Cr<sub>2</sub>AgS<sub>4</sub> (I4<sub>1</sub>/amd) by DFT (r2SCAN) → cell parameter a 7.172 Å, lattice parameter c 10.14 Å
WC-type ZrTe by DFT (r2SCAN) → cell parameter a 3.806 Å, lattice parameter c 3.868 Å, mass per unit volume 7.487 g/cm^3, average nearest-neighbor distance 2.927 Å; vs experiment: a = 3.763, c = 3.862 Å (diffraction)
Ir<sub>3</sub>Co (P-6m2), Ni-on-Ir substitution (Ni<sub>Ir</sub>) (next to 12 Ir), 1 in 27 by DFT (r2SCAN) → cell parameter a 2.693 Å, lattice parameter c 8.572 Å, doped-site bond distance d<sub>avg</sub>, averaged over the 12 nearest neighbours 2.694 Å, change in cell volume per atom -0.670 %
CoPd3 (Pm-3m) by DFT (r2SCAN) → cell parameter a 3.848 Å, mass per unit volume 11.03 g/cm^3, average nearest-neighbor distance 2.721 Å, average bond length from Pd to its 12 closest atoms 2.721 Å
KCu<sub>4</sub>AsS<sub>4</sub> (P2<sub>1</sub>) by PBE0 → cell parameter a 6.618 Å, cell length b 6.465 Å, lattice parameter c 9.626 Å, angle β between lattice vectors a and c 103.90 °
CsGdZnTe<sub>3</sub> (Cmcm) by revPBE+D3 → cell parameter a 4.349 Å, cell length b 16.690 Å, lattice parameter c 11.573 Å; vs experiment: a = 4.416, b = 16.715, c = 11.699 Å (153 K, diffraction, on the paper's own axes)
NbAlC (P4/nmm) by DFT (r2SCAN) → cell parameter a 3.170 Å, lattice parameter c 7.801 Å, mass per unit volume 5.587 g/cm^3, average nearest-neighbor distance 2.055 Å, separation of the closest pair of atoms 2.002 Å
spinel Na<sub>2</sub>WO<sub>4</sub> by revTPSS → cell parameter a 9.168 Å; vs experiment: a = 9.13 Å (spinel, 298 K)